Calculations on CaFeGe2O6 (space group P2_1/c, #14) with r2SCAN+U shifted to the HSE06 gap yield a refractive index at long wavelengths of 1.87, an electronic permittivity of 3.50, a refractive index at 589 nm of 1.91, a birefringence at long wavelengths of 0.023, a birefringence at 589 nm of 0.028 and an onset of direct absorption at 1 per μm of 3.79 eV.
With r2SCAN with HSE06 band edges, we obtain for Co on Zn's site in petedunnite (CaZnSi2O6) (space group C2/c) (in the growth that favours it most) (remark: further charges may be stable) a formation energy with Fermi level in mid gap of -0.02 eV.
When unstrained Ag2O (Pn-3m) is measured, the volume is 17.50 Å³/atom (diffraction). Calculations on Ag2O (space group R-3m, #166) (ε_biax = +1.2% in the (0001) plane) with r2SCAN meta-GGA yield a volume of 14.4 Å³/atom.
Calculations on ordered Ba0.5Sr0.5F2 (space group R-3m, #166) with r2SCAN meta-GGA yield a bulk modulus of 67 GPa.
With r2SCAN meta-GGA, we obtain for ordered Ba0.75Sr0.25Ag (space group Pmm2, #25) a permittivity at 633 nm (ε1) of -5.1 and a permittivity at 633 nm (ε2) of 8.9.
With r2SCAN+U+rVV10, we obtain for Br6CoZr (space group C2/c, #15) an energy above hull of 3 meV/atom and a density of 4.50 g/cm³.
Calculations on ordered Ga0.5Al0.5BAs2 (space group Amm2, #38) with SevenNet-l3i5 (machine-learned potential) yield an elastic Debye temperature of 342.7 K.
In the lab, CuSn (amorphous, metallic glass) shows a superconducting temperature of 3 K. With PBEsol with spin–orbit coupling, we obtain for NiAs-type CuSn an electron phonon coupling lambda of 0.32, a three lowest branches share of lambda of 45 %, a superconducting temperature of 0.00 K, a superconducting temperature anisotropic of 0.00 K, a Sommerfeld coefficient with phonon enhancement of 2.0 mJ/(K² mol of formula units) and a states of both spins at Fermi level of 0.32 per eV per atom.
Calculations on a (100) slab of TaW7 (space group Im-3m, #229) (terminated by TaW3 over 4 W) with r2SCAN meta-GGA yield a work function of 4.02 eV.
With r2SCAN+U, we obtain for Cl6LiRbU (space group P-31c, #163) a sizes of spin moments (with spin-orbit coupling, U) of 1.77 μB and a net spin moment (with spin-orbit coupling) of 1.90 μB per formula unit.
Calculations on InGaAl2P2SbAs (space group Cm) with r2SCAN meta-GGA yield a lattice constant a of 15.22 Å, a lattice constant b of 4.068 Å, a lattice constant c of 7.085 Å, a density of 4.245 g/cm³, a mean distance to the nearest neighbour of 2.468 Å and a β of the conventional cell of 117.6 °.
With r2SCAN+rVV10, we obtain for As4Ba3O (space group P2_1/c, #14) an electron density of states mass of 1.2 m_e, an effective density of conduction states at 300 K of 3.2e+19 per cm³, a distance to the next conduction band of 0.00 eV, a hole mass of 1.4 m_e, a hole density of states mass of 2.2 m_e and an effective density of valence states at 300 K of 7.9e+19 per cm³.
As measured, SZr (P4/nmm) has a volume of 19.88 Å³/atom (diffraction). Calculations on SZr (space group P4/nmm, #129) with r2SCAN meta-GGA yield a volume of 18.0 Å³/atom.
With PET-OMat-S (machine-learned potential), we obtain for a neutral Zr-on-Pd antisite in ZrTi2PdO (space group I4/mcm) (30-atom cell, from the pure elements) a formation energy of 2.00 eV.
With r2SCAN meta-GGA, we obtain for AsPdRh (space group P4/nmm, #129) a formation energy of -0.49 eV/atom.
With AM05, we obtain for Au2LaPd3 (space group P6/mmm, #191) a volume of 18.9 Å³/atom.
Calculations on MoSc2Zn (space group P4/mmm, #123) with MACE-MPA-0 (machine-learned potential) yield an elastic constant C44 of 34.97 GPa and a Poisson's ratio (Hill average) of 0.393.
Calculations on NbV2 (space group Fd-3m, #227) with r2SCAN meta-GGA yield a states at the Fermi level per eV per atom of its element (Nb 4d) of 1.08 and a states at the Fermi level per eV per atom of its element (V 3d) of 1.61.
Calculations on La3InO3 (space group C2/m) with r2SCAN meta-GGA yield an absorption of a small sphere in water (400 to 700 nm) of 23 μm²/μm³ and an absorption of a small sphere in water (700 to 1350 nm) of 8.4 μm²/μm³.
With r2SCAN meta-GGA, we obtain for BiMn2Ni9 (space group P4/mmm, #123) a states at Fermi level with spin-orbit coupling of 0.52 per eV per atom.
With HSE06 hybrid DFT, we obtain for Al3CuNi2 (space group Cmmm, #65) a formation energy of -0.57 eV/atom.
With r2SCAN meta-GGA, we obtain for Sb2Sn4Zr3 (space group C2, #5) a colour CIELAB (L*) of 82, a colour CIELAB (a*) of -2, a colour CIELAB (b*) of 2 and a colour CIELAB (C*) of 3.
With r2SCAN meta-GGA, we obtain for AgIn3Sr3 (space group C2/m, #12) an electrons per atom (filled shells, Ag 4d) of 9.8, a band centre from the Fermi level (filled shells, Ag 4d) of -5.02 eV, an electrons per atom (filled shells, In 5s) of 1.5, a band centre from the Fermi level (filled shells, In 5s) of -5.16 eV, an electrons per atom (filled shells, In 5p) of 2.8 and a band centre from the Fermi level (filled shells, In 5p) of -1.47 eV.
Calculations on Bi4SiTe7 (space group P-3m1, #164) with r2SCAN+rVV10 (remark: has imaginary modes) yield a most imaginary phonon frequency of -25 cm-1, a highest phonon frequency of 226 cm-1 and a highest longitudinal phonon frequency at gamma of 226 cm-1.
Calculations on MgLi2GeSe4 (space group I-42m) with DFT-LDA yield a theoretical band gap of 1.56 eV.
Calculations on Cr4TaTi (space group F-43m, #216) ((110)-plane biaxial strain: +2%, cell clamped out of plane) with HSE03+SOC yield a theoretical band gap of 0.00 eV.
With r2SCAN meta-GGA, we obtain for Ni3Sc5 (space group P6_3/mcm, #193) an electrons per atom (filled shells, Sc 3d) of 1.9, a band centre from the Fermi level (filled shells, Sc 3d) of -1.67 eV, an electrons per atom (filled shells, Ni 3d) of 8.9 and a band centre from the Fermi level (filled shells, Ni 3d) of -2.14 eV.
Calculations on ordered K0.5Li0.5O (space group Pmmn, #59) with r2SCAN meta-GGA yield a density of 2.36 g/cm³, an energy above competing phases of 112 meV/atom and a cohesive energy of 3.31 eV/atom.
With r2SCAN meta-GGA, we obtain for AuCuLa4 (space group Pnma, #62) a nearest neighbours (La–Cu) of 2.93 Å and a nearest neighbours (La–Au) of 3.12 Å.
Calculations on Ag6O8SSi (space group I4_1/amd, #141) with r2SCAN meta-GGA yield an energy above hull of 0.0 meV/atom, a cohesive energy of 4.05 eV/atom and a density of 6.39 g/cm³.
With r2SCAN+rVV10, we obtain for RuTe2Y6 (space group P-62m, #189) a states at the Fermi level of 0.80 per eV per atom.
Calculations on AsMgPSn (space group I2_12_12_1, #24) with GW (G₀W₀@r2SCAN) yield a theoretical least direct gap of 1.89 eV, a quasiparticle weight at valence top of 0.76, a quasiparticle weight at conduction bottom of 0.78, a theoretical band gap with spin-orbit coupling of 1.85 eV and a theoretical least direct gap with spin-orbit coupling of 1.85 eV.